DFT results

Calculations on Mg3PdZn2 [No. 123] with r2SCAN yield a unit-cell parameter a of 3.221 Å, a unit-cell edge length c of 9.688 Å, a calculated density of 5.124 g/cm^3 and a mean distance to the closest neighbouring atom of 2.774 Å.
With r2SCAN+rVV10, we obtain for Cr2Se3S [P3m1] (at 300 K) a median phonon group velocity (heat-carrying modes, minimum-κ direction) of 1.5 km/s and a median heat-carrier lifetime in the least thermally conductive direction of 74 ps.
Calculations on Y5SbBi4 [No. 71] with PBEsol (remark: without LO-TO splitting) yield a highest phonon wavenumber at q = 0 (without LO–TO splitting) of 164 cm⁻¹.
With HSE06, we obtain for the Ba2AlSbO6 (100) surface [No. 225] (terminated by Ba2O2 over AlSbO4, from the bulk band edges) a surface electron affinity of 0.88 eV.
Calculations on RuI3 [P-31m] with PBEsol yield an average DOS within approximately ±0.4 eV of the Fermi level of 1.006 states/eV per atom and a largest single-site spin moment (m_max) of 0.000 μ_B.
Calculations on Ca2Ni [C2/m] with r2SCAN+rVV10 yield a magnetic moment per atom of 0.06 μB per atom.
Calculations on Pd2Si on 3C-SiC(001) with r2SCAN with HSE06 band edges (remark: this method failed its lab check) yield an electron barrier height of 0.32 eV and a hole barrier height of 1.90 eV.
With r2SCAN+D3(BJ)-ATM+SOC, we obtain for Li2AcAlSe3S [No. 8] a volume per atom of 22.9 A^3/atom.
With r2SCAN+rVV10 shifted to the HSE06 gap, we obtain for Cs3K2AuBi2 [R-3m] an ordinary index n_o at 589 nm (E ⊥ c) of 3.30 and a refractive index for 589 nm light polarised parallel to the c-axis of 4.94.
With r2SCAN, we obtain for Zr4BiSbAs2 [No. 187] a 4p-projected electron count per As site in the occupied bands of 3.7 and a centroid of the occupied As 4p PDOS (E_F = 0) of -4.04 eV.
Calculations on BaCu2Te2 [No. 62] with r2SCAN+rVV10 yield a ΔE_hull of 16 meV atom⁻¹, an atomization energy per atom of 3.97 eV per atom, a calculated density of 6.81 g/cm^3 and a ΔH_f (incl. SOC) of -0.860 eV per atom.
With r2SCAN, we obtain for TaFeRuPt [Pmmm] an absolute local spin moment on Ta including SOC of 0.27 μ_B, an absolute local spin moment on Fe including SOC of 2.83 μ_B, an absolute local spin moment on Ru including SOC of 0.32 μ_B and a net spin moment μ_S from a spin-orbit calculation of 2.71 μB per formula unit.
Calculations on BaSr2CaCu [No. 123] with r2SCAN yield a number of electrons outside the atoms per formula unit of 0.21.
Calculations on CuAlS2(103)/CuInS2(103) with r2SCAN+rVV10 yield an interfacial work of separation of 1.83 J/m², a closest atomic contact across the interface of 2.27 Å and an interface dipole (ID) of -0.0542 eV.
With HSE06, we obtain for the Hf2AsP (11-20) surface [No. 160] (5.5 Å film) a vacuum work function of 4.21 eV.
Calculations on Na2Ca2NpO6 [No. 12] with r2SCAN yield a net magnetization of 0.071 T.
With PBEsol, we obtain for a film with its surfaces parallel to the (001) planes of V4Pd5 (about 7 Å thick, with Ag for the outermost Pd) a mean distance to the closest neighbouring atom of 2.500 Å, a vertical distance between the top and bottom atoms of 5.964 Å and a shortest interatomic distance between a substituted site and the remainder of the film of 2.704 Å.
With r2SCAN+rVV10, we obtain for TaS2 [No. 12] an unscreened Drude ħω_p of 3.17 eV, a smallest principal Drude plasma energy ħω_p of 1.21 eV, a lowest plasmon energy ħω_pl of 21.65 eV, a Q_LSP (−ε′/ε″) at 633 nm of 0.26, a solar-weighted absorptance of an optically thick sample of 55 % and a visible light transmittance of a 10 nm film of 51 %. Experiment gives TaS2 (P63/mmc) a plasma energy of 2.98 eV (single crystal, in the basal plane, in-plane reflectivity).
With r2SCAN, we obtain for NaPO3 [P-1] an elastic stiffness constant C11 of 153 GPa, an elastic stiffness constant C12 of 25.8 GPa, an elastic stiffness constant C13 of 26.4 GPa, an elastic stiffness constant C22 of 90.2 GPa, an elastic stiffness constant C23 of 26.6 GPa and an elastic stiffness constant C33 of 68.6 GPa.
Calculations on Nb5VW2 [No. 139] with r2SCAN yield a DOS(E_F) (with SOC) of 1.04 per eV per atom and a cohesive energy with SOC of 6.44 eV per atom.
With r2SCAN, we obtain for LiLaS2 [No. 14] (at 300 K) a phonon thermal conductivity (κ_ph) of 1.6 W/m·K, an isotope-pure lattice thermal conductivity (LTC) of 1.6 W/m·K, a phonon thermal conductivity for a grain size of 100 nm of 1.2 W/m·K, a lattice component of thermal diffusivity of 0.95 mm²/s, an isochoric heat capacity Cv of 1.70 MJ/(m³ K) and a heat-capacity-weighted anharmonic phonon linewidth as a percentage of frequency of 6.6.
Calculations on Mg4InGa5 [No. 123] with r2SCAN yield a mean Mg Bader volume of 6.8 Å^3, a mean In Bader volume of 22.4 Å^3 and a mean Ga Bader volume of 28.6 Å^3.
Calculations on C20H12Cl4N2O2 [No. 2] with HSE06 yield a theoretical E_g of 4.22 eV.
Calculations on CoPdNi2N [No. 123] with HSE06 yield a volume per atom of 11.3 A^3/atom.